DFT results

monoclinic Cu₂ZrTeSeS (C2/m, #12), electrons as charge carriers by HSE06 + spin-orbit coupling -> Seebeck coefficient at 600 K (doping 1e+18 per cm³) -564 μV/K, Seebeck coefficient at 600 K (doping 1e+19 per cm³) -380 μV/K, Seebeck coefficient at 600 K (doping 1e+20 per cm³) -191 μV/K, Seebeck coefficient at 600 K (doping 1e+21 per cm³) -41 μV/K
tetragonal Hf₄PdAl (I422, #97) by DFT (r2SCAN) -> electrons per atom (filled shells, Hf 5d) 3.0, band centre from the Fermi level (filled shells, Hf 5d) -1.55 eV, electrons per atom (filled shells, Pd 4d) 9.1, band centre from the Fermi level (filled shells, Pd 4d) -4.25 eV, electrons per atom (filled shells, Al 3p) 2.5, band centre from the Fermi level (filled shells, Al 3p) -2.60 eV
orthorhombic KNa₅Se₃ (Cmcm, #63) by r2SCAN+rVV10 -> energy above hull 56 meV/atom, cohesive energy 2.85 eV/atom, density 2.71 g/cm³
monoclinic Sr₃NiC₄ (C2/m, #12) by DFT (r2SCAN) -> resistivity times mean free path along worst axis 47.2 ×10⁻¹⁶ Ω m²
wurtz-stannite Cu₂MgSiSe₄, Cu(Mg), defect formation energy minimized over growth conditions by r2SCAN with HSE06 band edges -> formation energy with Fermi level at valence band top (charge 0) 0.72 eV, formation energy with Fermi level at valence band top (charge -1) 0.84 eV
HfZrPd (P4/mmm) by DFT (r2SCAN) -> states at Fermi level with spin-orbit coupling 0.57 per eV per atom
tetragonal Sr₃Sn₂N₂ (I4/mmm, #139) by DFT (r2SCAN) -> calculated band gap with spin-orbit coupling 0.00 eV
hexagonal RbBeP (P6̄m2, #187) by DFT (PBEsol) -> mean electron mass 0.30 m_e
tetragonal MgNiO₂ (I4₁/amd, #141), ε_biax = +1% in the (001) plane by hybrid DFT (HSE06) (remark: not the ground state) -> volume 9.3 Å³/atom
NaInSi2O6 (C2/c) by DFT (r2SCAN) -> calculated band gap 4.49 eV
tetragonal NdBi₂O₄Br (P4/mmm, #123), 600 K by DFT (r2SCAN) -> lattice thermal conductivity within one 100 nm grain (a) 3.3 W/(m K), lattice thermal conductivity within one 100 nm grain (b) 3.3 W/(m K), lattice thermal conductivity within one 100 nm grain (c) 0.54 W/(m K)
orthorhombic Pd₃SnTe (Pmc2₁, #26) by hybrid DFT (HSE06) -> calculated band gap with spin-orbit coupling 0.00 eV
germanium impurity on the Si site at the C49 TiSi₂(131)/Si(111) interface, 1.3×10¹⁴ cm⁻² by hybrid DFT (HSE06) (remark: an idealized interface; the same calculation in r2SCAN failed its lab check) -> energy relative to the main interface site (in place of Si, in the interior of Si) 0.05 eV, energy relative to the main interface site (in place of Si, in the third atomic layer of Si) 0.01 eV, energy relative to the main interface site (in place of Si, in the first atomic layer of Si) 0.00 eV, energy relative to the main interface site (in place of Si, in the interior of C49-TiSi2) 0.35 eV
hexagonal SrP (P6̄2m, #189), holes by HSE06 + spin-orbit coupling -> highest power factor over relaxation time (300 K) 6.2 ×10¹⁰ W/(m K² s), highest power factor over relaxation time (600 K) 16 ×10¹⁰ W/(m K² s), highest power factor over relaxation time (900 K) 26 ×10¹⁰ W/(m K² s)
trigonal TiTa₂CN₂ (P3m1, #156), in the unit cell of TiW₂CN₂ by DFT (PBEsol) -> density of states within about 0.2 eV of the Fermi level 0.530 states/eV per atom, spin polarisation near the Fermi level 2.34 %, largest spin moment on one atom 0.277 μB
cubic SrTiO3 (Pm-3m) by LAK -> energy of formation -3.45 eV/atom; vs experiment: formation enthalpy = -1671 kJ/mol (298 K, Kubaschewski's thermochemical tables)
rhombohedral SiAsTe₃ (R3̄, #148) by r2SCAN + spin-orbit coupling (remark: The undoped crystal's own electrons and holes change the coefficient by 10 μV/K or more up to 10¹⁸ per cm³ at 600 K and up to 10¹⁹ at 900 K, and the second set's often at heavier doping and lower temperature too. Those values hang on the gap, and on giving electrons and holes the same relaxation time. r2SCAN usually makes a gap too narrow. HSE06 gives these bands a gap of 0.89 eV) -> undoped Seebeck coefficient with scattering by density of states (600 K) -511 μV/K, undoped Seebeck coefficient with scattering by density of states (900 K) -274 μV/K
cubic Ni₆Zn₂N (Fm3̄m, #225) by r2SCAN+rVV10 -> volume 10.4 Å³/atom
orthorhombic copper(III) oxide (Cu₂O₃) (Fdd2, #43), 300 K by DFT (r2SCAN) -> lattice thermal conductivity (a) 37 W/(m K), lattice thermal conductivity (b) 30 W/(m K), lattice thermal conductivity (c) 16 W/(m K)
tetragonal Hf₂IrN₂ (I4/mmm, #139) by DFT (r2SCAN) -> rms Fermi velocity 6.98 ×10⁵ m/s, highest plasma frequency 6.44 eV
orthorhombic Sc₂CoZn (Cmcm, #63) by DFT (r2SCAN) -> elastic constant (C11) 139 GPa, elastic constant (C12) 61.9 GPa, elastic constant (C13) 64.2 GPa, elastic constant (C22) 172 GPa, elastic constant (C23) 29.1 GPa, elastic constant (C33) 165 GPa
orthorhombic IrAl₅ (Pmmm, #47), ε_biax = +0.8% in the (010) plane by hybrid DFT (HSE06) -> lowest optical phonon at the zone centre (negative if imaginary) 108.5 cm⁻¹
monoclinic CuHgI₃ (C2/m, #12) by r2SCAN+rVV10 -> volume 35.8 Å³/atom
orthorhombic hafnium germanate (HfGeO₄) (Cmmm, #65) by hybrid DFT (HSE06) -> longest distance from O to its first shell of neighbours 2.091 Å
orthorhombic BaSrGe₃ (Cmcm, #63) by DFT (r2SCAN) -> states at the Fermi level per eV per atom of its element (Ba 5d) 0.35, states at the Fermi level per eV per atom of its element (Sr 4d) 0.48, states at the Fermi level per eV per atom of its element (Ge 4s) 0.13, states at the Fermi level per eV per atom of its element (Ge 4p) 0.49
monoclinic Y₂W₂Ge₂C (C2/m, #12) by DFT (r2SCAN) -> band centre from the Fermi level (filled shells, Ge 4p) -3.51 eV, electrons per atom (filled shells, C 2p) 3.3, band centre from the Fermi level (filled shells, C 2p) -3.80 eV
monoclinic ZnMn₁₀N₈ (C2/m, #12) by DFT (r2SCAN) -> states at the Fermi level per eV per atom of its element (Zn 3d) 0.014, states at the Fermi level per eV per atom of its element (Mn 3d) 0.45, states at the Fermi level per eV per atom of its element (N 2p) 0.15
orthorhombic GaAl₄NAs₄ (Imm2, #44), at a pressure of 6 GPa by GFN1-xTB (tight binding) -> volume 18.2 Å³/atom
In3SbTe2 (P-3m1) by DFT (LDA) -> energy of formation -0.24 eV/atom
monoclinic FeV(PO₄)₂ (P2₁/m, #11) by r2SCAN+U -> nearest neighbours (P–O) 1.51 Å, nearest neighbours (Fe–O) 1.91 Å, nearest neighbours (V–O) 1.92 Å
cubic TiPdCuZn (F4̄3m, #216) by DFT (r2SCAN) -> wavelength (dip in reflectance) 440 nm, reflectance (dip in reflectance) 36 %
tetragonal Ba₉Ga₄ (I4/m, #87), (001) face, 8.4 Å thick film by DFT (PBEsol) -> work function 2.46 eV